Simulation summary

Within r2SCAN, Cs<sub>2</sub>KOsO<sub>6</sub> (Fmm2, orthorhombic) is found to have a magnetisation of 0.00 T.

Within r2SCAN+U, Ac<sub>2</sub>NiCoO<sub>6</sub> (C2/m, monoclinic) is found to have a magnetisation of 0.29 T and a lead of parallel spins over the best other order of 25 meV per magnetic atom.

Within r2SCAN+U+rVV10, Sr<sub>3</sub>Co<sub>2</sub>O<sub>5</sub>Br<sub>2</sub> (Imm2, orthorhombic) is found to have a magnetisation of 0.00 T and a lead of parallel spins over the best other order of -221 meV per magnetic atom.

Within r2SCAN, Na2OsTaO6 (P21/c) is found to have a magnetisation of 0.00 T.

LiCoN (Pmma, orthorhombic) was studied in r2SCAN, where its magnetisation equals 0.00 T, its size of the spin polarisation at Fermi level equals 0.0 % and its lead of parallel spins over the best other order equals -238.8 meV per magnetic atom.

Within r2SCAN, Ca<sub>2</sub>Mn<sub>3</sub>Sb<sub>2</sub>O<sub>12</sub> (R3, rhombohedral) (remark: the magnetic order is undecided) is found to have a magnetisation of 0.00 T and a lead of parallel spins over the best other order of -15.5 meV per magnetic atom.

Li<sub>4</sub>NiFe<sub>3</sub>O<sub>8</sub> (C2/m, monoclinic) was studied in r2SCAN (remark: the magnetic order is undecided), where its magnetisation equals 0.49 T and its lead of parallel spins over the best other order equals -15 meV per magnetic atom.

LiMoO<sub>2</sub> (R-3m, rhombohedral) was studied in r2SCAN+U, where its magnetisation equals 0.00 T and its lead of parallel spins over the best other order equals -229 meV per magnetic atom.

VO2(B) (C2/m) was studied in r2SCAN, where its magnetisation equals 0.34 T.

FeF4 (P42/mnm) was studied in r2SCAN+U, where its magnetisation equals 0.00 T and its lead of parallel spins over the best other order equals -110 meV per magnetic atom.

Within r2SCAN+U, delafossite CuFeO2 (R-3m) is found to have a magnetisation of 0.00 T and a lead of parallel spins over the best other order of -10 meV per magnetic atom. Experiment gives it a saturation moment per atom of 1.25 μB (delafossite, rhombohedral, powder, in a saturating field, 8 K, pulsed-field magnetization).

Within r2SCAN+rVV10, caesium silver iron chloride (Cs<sub>2</sub>AgFeCl<sub>6</sub>) (Fm-3m, cubic) is found to have a magnetisation of 0.00 T.

nickel monoxide (NiO) (R-3m, rhombohedral) was studied in r2SCAN+U, where its magnetisation equals 0.00 T and its lead of parallel spins over the best other order equals -105 meV per magnetic atom.

Within r2SCAN+U, manganese metagermanate (MnGeO<sub>3</sub>) (Pnna, orthorhombic) is found to have a magnetisation of 0.00 T and a lead of parallel spins over the best other order of -37.5 meV per magnetic atom.